DFT results

| formula | space group | system | method | remark | result | experiment |
|---|---|---|---|---|---|---|
| Cs2GeF2Cl4 | I4/mmm, No. 139 | P = 1 GPa | PBEsol | - | mean electronic relative permittivity 2.778; long-wavelength refractive index (mean over directions) 1.667; birefringence (extraordinary less ordinary index) -0.071 | - |
| magnesium aluminate (MgAl2O4) | Cmcm, No. 63 | uniaxially strained by +1.5% along [100] | r²SCAN+D3(BJ)-ATM | - | mean electronic relative permittivity 3.102; long-wavelength refractive index (mean over directions) 1.761 | unstrained MgAl2O4 (Fd-3m): electronic permittivity = 3 (from n squared), refractive index = 1.718 (powder, at 589 nm, grain immersion) |
| Zn2GeO4 | Cmc21 | - | PBEsol | - | mean electronic relative permittivity 4.952; long-wavelength refractive index (mean over directions) 2.225 | Zn2GeO4 (R-3): refractive index = 1.769 (at 589 nm, middle principal value) |
| RbAgGe2 | P4/mmm, No. 123 | - | PBEsol | doubtful | mean electronic relative permittivity 5.588; long-wavelength refractive index (mean over directions) 2.364 | - |
| BeAg2TiSe4 | I-42m, No. 121 | fixed BeAg2TiS4 cell | r²SCAN+D3(BJ) | doubtful | mean electronic relative permittivity 9.389; long-wavelength refractive index (mean over directions) 3.064 | - |
| Ca2MgSe3 | Immm, No. 71 | - | r²SCAN+D3(BJ)-ATM | - | mean electronic relative permittivity 5.370; long-wavelength refractive index (mean over directions) 2.317 | - |
| NaAlSnTeSe3 | P1, No. 1 | - | PBEsol | - | mean electronic relative permittivity 6.422; long-wavelength refractive index (mean over directions) 2.534 | - |
| LaAuO2 | R-3m, No. 166 | - | r²SCAN+D4 | - | mean electronic relative permittivity 4.750; long-wavelength refractive index (mean over directions) 2.179; birefringence (extraordinary less ordinary index) -0.020 | - |